First-principles data

ordered CsSn0.5Ge0.5I3 (Fm-3m) | r2SCAN meta-GGA | density 4.51 g/cm³ | energy above competing phases 14 meV/atom | cohesive energy 2.59 eV/atom
lead mercury chromium oxide Pb2HgCrO6 (P-1) | r2SCAN meta-GGA | volume 16.8 Å³/atom [measured: volume 16.56 Å³/atom (293 K, diffraction)]
lithium iron fluoride LiFe2F6 (P4_2nm) | r2SCAN+U | density 3.82 g/cm³ | energy above competing phases -9 meV/atom
lithium platinum sulfide Li2Pt3S4 (P2_1/c) | r2SCAN+rVV10 | formation energy -0.82 eV/atom